r²SCAN gives Ni2SnTm2 in P4/mbm an electron–phonon coupling constant λ of 0.39, a percentage of the electron-phonon coupling constant λ from the three lowest branches of 18 %, a T_c (superconducting, no 4f moments) of 0.17 K, an anisotropic-gap critical temperature with the 4f electrons treated as non-magnetic of 0.28 K, a T_c (McMillan, no 4f moments) of 0.19 K and a T_c (Allen-Dynes, no 4f moments) of 0.19 K. r²SCAN gives RuTh in Cmcm an electron–phonon coupling constant λ of 0.46, a percentage of the electron-phonon coupling constant λ from the three lowest branches of 44 %, a critical temperature for superconductivity of 0.40 K, a superconducting critical temperature T_c (anisotropic calculation) of 0.49 K, a McMillan superconducting critical temperature of 0.49 K and an Allen-Dynes superconducting critical temperature of 0.49 K. As measured, LaSn3 (Pm-3m) has an electron–phonon coupling constant of 0.8 (by McMillan's formula, experimental value quoted from Toxen et al.) and a superconducting temperature of 6.55 K (AuCu3 type). PBEsol + SOC predicts that AuCu3-type lanthanum tristannide has an electron–phonon coupling constant λ of 0.78, a percentage of the electron-phonon coupling constant λ from the three lowest branches of 36 %, a critical temperature for superconductivity of 3.5 K, a superconducting critical temperature T_c (anisotropic calculation) of 3.8 K, a McMillan superconducting critical temperature of 3.7 K and an Allen-Dynes superconducting critical temperature of 3.9 K. PBEsol + SOC gives TiPt8 in I4/mmm an electron–phonon coupling constant λ of 0.32, a percentage of the electron-phonon coupling constant λ from the three lowest branches of 19 %, a critical temperature for superconductivity of 0.00 K, a superconducting critical temperature T_c (anisotropic calculation) of 0.00 K, a phonon-enhanced Sommerfeld coefficient of 27 mJ/(K² mol of formula units) and a DOS at E_F summed over both spin channels of 0.96 per eV per atom. Experiment gives C6Ca (R-3m) an electron–phonon coupling constant of 0.71 (by McMillan's formula, McMillan formula) and a superconducting temperature of 11.5 K (first stage). r²SCAN predicts that calcium-intercalated graphite (C6Ca) has an electron–phonon coupling constant λ of 0.85, a percentage of the electron-phonon coupling constant λ from the three lowest branches of 47 %, a critical temperature for superconductivity of 13 K, a superconducting critical temperature T_c (anisotropic calculation) of 15 K, a McMillan superconducting critical temperature of 16 K and an Allen-Dynes superconducting critical temperature of 17 K. In the lab, CuAl2 (I4/mcm) shows a superconducting temperature of 1.02 K (Al2Cu type). r²SCAN predicts that θ-CuAl2 in I4/mcm has an electron–phonon coupling constant λ of 0.41, a percentage of the electron-phonon coupling constant λ from the three lowest branches of 28 %, a critical temperature for superconductivity of 0.43 K, a superconducting critical temperature T_c (anisotropic calculation) of 0.52 K, a McMillan superconducting critical temperature of 0.52 K and an Allen-Dynes superconducting critical temperature of 0.53 K. r²SCAN gives dinickel silicide in P-62m an electron–phonon coupling constant λ of 0.21, a percentage of the electron-phonon coupling constant λ from the three lowest branches of 26 %, a critical temperature for superconductivity of 0.00 K, a superconducting critical temperature T_c (anisotropic calculation) of 0.00 K, a phonon-enhanced Sommerfeld coefficient of 2.6 mJ/(K² mol of formula units) and a DOS at E_F summed over both spin channels of 0.30 per eV per atom. r²SCAN gives IrMgTb4 in F-43m an electron–phonon coupling constant λ of 0.51, a percentage of the electron-phonon coupling constant λ from the three lowest branches of 14 %, a T_c (superconducting, no 4f moments) of 0.66 K, an anisotropic-gap critical temperature with the 4f electrons treated as non-magnetic of 0.71 K, a T_c (McMillan, no 4f moments) of 0.77 K and a T_c (Allen-Dynes, no 4f moments) of 0.78 K. Experimentally, CuTe2 (Pa-3) has an electron–phonon coupling constant of 0.5 (by McMillan's formula, from Tc and the Debye temperature) and a superconducting temperature of 1.3 K (roughly, by transport and specific heat, on a single crystal). r²SCAN predicts that copper ditelluride in Pa-3 has an electron–phonon coupling constant λ of 0.61, a percentage of the electron-phonon coupling constant λ from the three lowest branches of 21 %, a critical temperature for superconductivity of 1.6 K, a superconducting critical temperature T_c (anisotropic calculation) of 1.8 K, a McMillan superconducting critical temperature of 1.8 K and an Allen-Dynes superconducting critical temperature of 1.8 K. Measurements on As3Sn4 (R-3m) find a superconducting temperature of 1.2 K (laitakarite type). r²SCAN gives As3Sn4 in R-3m an electron–phonon coupling constant λ of 0.48, a percentage of the electron-phonon coupling constant λ from the three lowest branches of 14 %, a critical temperature for superconductivity of 0.68 K, a superconducting critical temperature T_c (anisotropic calculation) of 0.76 K, a McMillan superconducting critical temperature of 0.79 K and an Allen-Dynes superconducting critical temperature of 0.81 K. r²SCAN gives CaZnSi in P63/mmc an electron–phonon coupling constant λ of 0.14, a percentage of the electron-phonon coupling constant λ from the three lowest branches of 23 %, a critical temperature for superconductivity of 0.00 K, a superconducting critical temperature T_c (anisotropic calculation) of 0.00 K, a phonon-enhanced Sommerfeld coefficient of 1.2 mJ/(K² mol of formula units) and a DOS at E_F summed over both spin channels of 0.15 per eV per atom. r²SCAN predicts that AlGe2MgY in P3m1 has an electron–phonon coupling constant λ of 0.18, a percentage of the electron-phonon coupling constant λ from the three lowest branches of 19 %, a critical temperature for superconductivity of 0.00 K, a superconducting critical temperature T_c (anisotropic calculation) of 0.00 K, a phonon-enhanced Sommerfeld coefficient of 2.3 mJ/(K² mol of formula units) and a DOS at E_F summed over both spin channels of 0.16 per eV per atom.